Computed values

compound & symmetry & case & functional & remark & result & lab value \\
\hline
ordered In$_{0.5}$Al$_{0.5}$Bi & R3m, no. 160 & on the lattice of InAlSb2 & HSE06 hybrid DFT & - & calculated band-gap energy 0.0 eV & - \\
tin monosulfide & P2/c, no. 13 & - & r2SCAN+rVV10 & - & average volume per atom 25 Å³/atom & SnS (Pnma): volume = 24.54 Å³/atom (diffraction) \\
strontianite (SrCO3) & Pnma & interstitial H & r2SCAN with HSE06 band edges & - & transition level ε(−1/+1) measured from the VBM 3.55 eV; transition level ε(−1/+1) measured down from the CBM 2.89 eV & - \\
CuAgAu$_4$ & C2/m, no. 12 & - & r2SCAN meta-GGA & - & shear modulus of elasticity 24.6 GPa; E 69.8 GPa; Poisson ratio 0.42; ρ 16 g/cc; bulk modulus (K) 144 GPa; elastic anisotropy (universal index) 2.1 & - \\
RuSb & Pnma, no. 62 & +2.4% biaxial strain in the (010) plane, other dimensions held & r2SCAN meta-GGA & - & DOS within ~0.2 eV of E$_F$ 0.911 states/eV per atom; elastic strain energy 21.83 meV/atom; avg. in-plane stress (+ = tension) 7.639 GPa & - \\
Ba$_5$V$_3$O$_{12}$F & P6$_3$/m, no. 176 & substitutional Pm impurity at the Ba site (Pm$_\text{Ba}$), site 4f at 1/3 2/3 0.0 & r2SCAN with HSE06 band edges & further charges may be stable; 4f levels left out & transition level ε(0/+1) measured from the VBM 4.75 eV & - \\
YAu & Cmcm, no. 63 & - & r2SCAN meta-GGA & - & average volume per atom 24 Å³/atom & YAu (Pm-3m): volume = 22.54 Å³/atom (diffraction) \\
Ca$_2$Cu$_7$Ga & P-4m2, no. 115 & - & r2SCAN meta-GGA & - & interband contribution to ε$_2$ at 3 eV 5.9; interband contribution to ε$_2$ at 5 eV 4.1 & - \\
MgYCu$_2$ & P6$_3$/mmc, no. 194 & - & MS-B86bl & - & DOS within ~0.2 eV of E$_F$ 0.731 states/eV per atom & - \\
film of tetragonal MgSiAs$_2$(101) on tetragonal AgAlSe$_2$(101), coincidence cell 3 & - & - & r2SCAN+rVV10 with HSE06 band edges & this method missed its lab check & valence-band offset (film minus the substrate) 0.15 eV; conduction-band offset (film minus the substrate) -0.41 eV & - \\
Ca$_8$BiMo$_{15}$O$_{32}$ & C2/m, no. 12 & - & r2SCAN+U & - & ΔH$_f$ -2.3 eV per atom & - \\
rutile tin dioxide & P4$_2$/mnm, no. 136 & vacancy–In complex (V$_\text{O}$–In$_\text{Sn}$) & HSE06 hybrid DFT & - & E$_b$ (In$_\text{Sn}$[−1] + V$_\text{O}$[+2] → (In$_\text{Sn}$-V$_\text{O}$)[+1], positive means attraction) 1.23 eV & - \\
Cu3OF5 & P-1 & - & r2SCAN meta-GGA & - & Pugh ratio (K/G) 2.39; longitudinal sound velocity v$_L$ 5.16 km s⁻¹; transverse wave speed c$_T$ 2.67 km s⁻¹; Debye velocity 2.99 km s⁻¹; Θ$_D$ 401 K; minimal lattice thermal conductivity (k$_{min}$) 1.2 W/m·K & - \\
SrPd$_5$Ga$_2$ & Immm, no. 71 & - & r2SCAN meta-GGA & - & C$_{11}$ 143 GPa; C$_{12}$ 82.7 GPa; C$_{13}$ 82.6 GPa; C$_{22}$ 195 GPa; C$_{23}$ 94.7 GPa; C$_{33}$ 154 GPa & - \\
Ba$_3$Cu$_2$HgO$_6$ & P4/mmm, no. 123 & - & r2SCAN+U & - & total magnetic moment per atom 0.0 Bohr magnetons per atom & - \\
C15 Laves phase GdRu2 & Fd-3m & - & r2SCAN meta-GGA & - & ρ 11 g/cc & - \\